Simulation summary

1. MgCd3O4 [P-43m], Tm on Cd's site: r2SCAN with HSE06 band edges (remark: 4f levels left out) transition level above valence band (+1/0) 1.80 eV, transition level below conduction band (+1/0) 0.03 eV
2. wurtz-stannite CdGeLi2S4: r²SCAN field gradient Vzz (Li) 0.037 ×10²¹ V/m², field gradient's asymmetry (Li) 0.83, quadrupole coupling size (Li) 0.036 MHz, highest NQR line (Li) 0.020 MHz, field gradient Vzz (Cd) 2.27 ×10²¹ V/m², field gradient's asymmetry (Cd) 0.02
3. GaInS2 [R-3m]: LDA calculated band gap 0.00 eV
4. LaAsTe(100) on top of InSe(0001) (P-6m2): r2SCAN+rVV10 with HSE06 band edges valence offset (film less substrate) 0.88 eV, conduction offset (film less substrate) 0.23 eV
5. film of MgGeAs2(001) on InP(100): r2SCAN+rVV10 shortest distance across 2.35 Å
6. Sc3GaO [Cmcm]: r²SCAN absorption of a small sphere in water (400 to 700 nm) 20 μm²/μm³, absorption of a small sphere in water (700 to 1350 nm) 7.8 μm²/μm³
7. MgZnSeS [R3m], Al on Zn's site, in the growth that favours it most: r2SCAN with HSE06 band edges formation energy with Fermi level in mid gap -0.40 eV
8. N2PbSc3(10-12) [P63/mmc]: r²SCAN work function 3.13 eV
9. Pd8Ti2Zr [C2/m]: r²SCAN mean interband ε2 from 800 to 2500 nm 36
10. AlCaHSi [P3m1]: r2SCAN+rVV10 volume 17.3 Å³/atom
11. WC-type molybdenum monocarbide, molybdenum-site aluminum (Al_{Mo}), on 1 of 18 sublattice sites: PBEsol density of states within about 0.4 eV of the Fermi level 0.325 states/eV per atom
12. hafnon (hafnium orthosilicate), [110], [001] shear strain component = +3%: PBEsol lowest optical phonon at the zone centre (negative if imaginary) 135.0 cm⁻¹, mean lattice thermal conductivity at 300 K 18.35 W/(m K), lattice thermal conductivity across the c axis at 300 K 17.82 W/(m K), lattice thermal conductivity along the c axis at 300 K 19.42 W/(m K), mean lattice thermal conductivity at 300 K with a single isotope of each element 18.46 W/(m K) [measured: unstrained HfSiO4 (I41/amd): thermal conductivity 13.3 W/(m K) (polycrystal, 97.6% dense, 303 K, laser flash and hot disk)]